First-principles data

At the HSE06+D3(BJ) level, TaNb2S6H3 (Cm) (on the lattice of TaNb2Se6H3) shows a softest optical mode frequency at q = 0 (negative if unstable) of 144.8 1/cm.
According to MACE-MPA-0 (machine-learned potential), CdCaO₂ (Pnma, No. 62) has a softest optical mode frequency at q = 0 (negative if unstable) of -53.36 1/cm.
At the r2SCAN meta-GGA level, RuW₂Ta₂ (I4/mmm, No. 139) shows a softest optical mode frequency at q = 0 (negative if unstable) of 103.7 1/cm, a basal-plane resistivity due to electron-phonon scattering at 300 K of 28.39 μΩ-cm, a phonon contribution to the c-axis resistivity at 300 K of 37.25 μΩ-cm, an electron-phonon coupling constant λ of 0.677 and an electronic mean free path ℓ at 300 K of 5.725 nm.
According to CHGNet 0.3.0 (machine-learned potential), Al₃Ni₅ (Cmmm, No. 65) (+3% (010) biaxial strain) (remark: doubtful: it relaxed to a cell whose proportions differ from the given one's by over 8%) has a softest optical mode frequency at q = 0 (negative if unstable) of 35.71 1/cm.
According to PET-MAD-S 1.6 (machine-learned potential), SnInTlHgBr₄ (Cm, No. 8) has a softest optical mode frequency at q = 0 (negative if unstable) of 12.74 1/cm.
At the r²SCAN+rVV10 level, Sc₄SnTe₇ (P3̄m1, No. 164) shows a softest optical mode frequency at q = 0 (negative if unstable) of 15.62 1/cm.
According to GFN1-xTB (tight binding), B2NP (P-4m2) (-1.5% biaxial strain in the (110) plane) has a softest optical mode frequency at q = 0 (negative if unstable) of 231.4 1/cm.
At the DFT (PBEsol) level, ordered MgS₀.₅Se₀.₅ (P4̄m2, No. 115) shows a softest optical mode frequency at q = 0 (negative if unstable) of 74.85 1/cm.
According to SevenNet-0 (machine-learned potential), IrAsTe (Pmn21) (+2% biaxial strain in the (100) plane, other dimensions held) has a softest optical mode frequency at q = 0 (negative if unstable) of 53.27 1/cm.
At the r2SCAN meta-GGA level, wurtzite-derived MoZn₃N₄ shows a softest optical mode frequency at q = 0 (negative if unstable) of 108.4 1/cm, a relative permittivity ε_r (electronic contribution, averaged over directions) of 7.042 and an orientationally averaged refractive index in the long-wavelength limit of 2.654.
At the PET-OMAD-S (machine-learned potential) level, Al4SiC4 (P63mc) (+0.75% biaxial strain in the (0001) plane) shows a softest optical mode frequency at q = 0 (negative if unstable) of 79.35 1/cm.
When LaScO3 (Pnma) is measured, the refractive index is 2.15 (film, ellipsometry at 400 nm). According to DFT (PBEsol), orthorhombic lanthanum scandate (+1.6% biaxial strain in (001), no Poisson relaxation) has a softest optical mode frequency at q = 0 (negative if unstable) of 86.76 1/cm, a relative permittivity ε_r (electronic contribution, averaged over directions) of 5.054 and an orientationally averaged refractive index in the long-wavelength limit of 2.248.
According to HSE06 hybrid DFT, RuRhTa₂ (P4/mmm, No. 123) has a softest optical mode frequency at q = 0 (negative if unstable) of -91.83 1/cm.
At the DFT (PBEsol) level, TiNiSi4 (P4/mmm) shows a softest optical mode frequency at q = 0 (negative if unstable) of 214.1 1/cm, a basal-plane resistivity due to electron-phonon scattering at 300 K of 16.69 μΩ-cm, a phonon contribution to the c-axis resistivity at 300 K of 12.71 μΩ-cm, an electron-phonon coupling constant λ of 0.247 and an electronic mean free path ℓ at 300 K of 11.06 nm.
At the MACE-MPA-0+D3(BJ) (machine-learned potential) level, TiHgK₂Se₄ (I4̄2m, No. 121) shows a softest optical mode frequency at q = 0 (negative if unstable) of 33.48 1/cm.
At the r2SCAN meta-GGA level, ZnCdNa₂F₆ (Fm3̄m, No. 225) shows a softest optical mode frequency at q = 0 (negative if unstable) of -140.6 1/cm.
At the PET-OMat-S (machine-learned potential) level, Nb₂TaTi (F4̄3m, No. 216) shows a softest optical mode frequency at q = 0 (negative if unstable) of 87.73 1/cm.
At the r2SCAN meta-GGA level, SrBa₃N₄Cl₂ (P1, No. 1) shows a softest optical mode frequency at q = 0 (negative if unstable) of 68.04 1/cm.
According to DFT (PBEsol), TaHfScO₆ (P4₂nm, No. 102) (+4.5% [100] uniaxial strain, lateral dimensions fixed) has a softest optical mode frequency at q = 0 (negative if unstable) of 54.22 1/cm, a relative permittivity ε_r (electronic contribution, averaged over directions) of 5.121 and an orientationally averaged refractive index in the long-wavelength limit of 2.263.
According to SevenNet-l3i5 (machine-learned potential), SnPdCa (P4/nmm, No. 129) has a softest optical mode frequency at q = 0 (negative if unstable) of 28.36 1/cm.
According to PET-OMat-S (machine-learned potential), InNiPtHf (F4̄3m, No. 216) has a softest optical mode frequency at q = 0 (negative if unstable) of 58.56 1/cm.
According to DFT (PBEsol), Y₂C₃N₆ (C2/m, No. 12) (-1.5% (001) biaxial strain) has a softest optical mode frequency at q = 0 (negative if unstable) of 112.5 1/cm.
According to DFT (PBEsol), AlNiHf₂ (Pmm2, No. 25) has a softest optical mode frequency at q = 0 (negative if unstable) of 66.06 1/cm.
At the DFT-LDA level, chalcopyrite AgInSe2 (I-42d) (-4.5% uniaxial strain along [110]) shows a softest optical mode frequency at q = 0 (negative if unstable) of 26.39 1/cm.
According to MACE-MPA-0 (machine-learned potential), chalcopyrite AGSe (I4̄2d, No. 122) (at a pressure of 1.5 GPa) has a softest optical mode frequency at q = 0 (negative if unstable) of 21.84 1/cm.
According to DFT-LDA, SiGe₄C (P3m1, No. 156) (at a pressure of 4.5 GPa) has a softest optical mode frequency at q = 0 (negative if unstable) of 63.79 1/cm.
According to DFT (PBEsol), Pt₂La₂SbP (P3m1, No. 156) has a softest optical mode frequency at q = 0 (negative if unstable) of 59.43 1/cm.
At the DFT (PBEsol) level, Zn₂VNb₃C₂ (P3m1, No. 156) shows a softest optical mode frequency at q = 0 (negative if unstable) of 72.31 1/cm.
According to r2SCAN meta-GGA, ScTeSe (Cm) has a softest optical mode frequency at q = 0 (negative if unstable) of 44.25 1/cm.
According to r2SCAN meta-GGA, MgK₂H₃F (Immm, No. 71) (+1% (001) biaxial strain) has a softest optical mode frequency at q = 0 (negative if unstable) of 111.0 1/cm, a relative permittivity ε_r (electronic contribution, averaged over directions) of 2.611 and an orientationally averaged refractive index in the long-wavelength limit of 1.616.
According to r²SCAN+D3(BJ), WV3S8 (P-6m2) (on the lattice of WMo3S8) has a softest optical mode frequency at q = 0 (negative if unstable) of 17.27 1/cm.
According to SevenNet-l3i5 (machine-learned potential), Ga₄BP₄Sb (R3m, No. 160) (at a pressure of 3 GPa) has a softest optical mode frequency at q = 0 (negative if unstable) of 40.94 1/cm.